Computed values

[HSE06 with spin-orbit coupling] tetragonal NaBiSe2 [No. 92]: calculated band gap = 0.93 eV
[DFT (LDA)] tetragonal Pb2IrO4 [No. 139]: calculated band gap = 0.00 eV
[DFT (r2SCAN)] FeAt3O9 [P63]: calculated band gap = 1.72 eV
[hybrid DFT (HSE06)] monoclinic Ba3LaPt2O9 [No. 15]: calculated band gap = 0.34 eV
[DFT (r2SCAN)] Cr2MnCo [F-43m]: calculated band gap = 0.00 eV
[hybrid DFT (HSE06)] tetragonal Ba3Ga2O6 [No. 139]: calculated band gap = 2.42 eV
[DFT (r2SCAN)] rhombohedral Fe3Rh2 [No. 166]: calculated band gap = 0.00 eV
[hybrid DFT (HSE06)] tetragonal K2NaLiSe2 [No. 115]: calculated band gap = 3.34 eV
[DFT (r2SCAN)] KAg2PS4 [I-42m]: calculated band gap = 1.61 eV [lab value: band gap = 2.92 eV (powder, optical absorption edge)]
[GW (G₀W₀@r2SCAN)] monoclinic Rb2PbSn [No. 15], start: r²SCAN: calculated band gap = 1.44 eV
[hybrid DFT (HSE06)] orthorhombic ZrCoSi [No. 62], +3% (100) biaxial strain, out-of-plane dimension fixed: calculated band gap = 0.00 eV
[hybrid DFT (HSE06)] Na2ZnGeBr6 [R3]: calculated band gap = 4.13 eV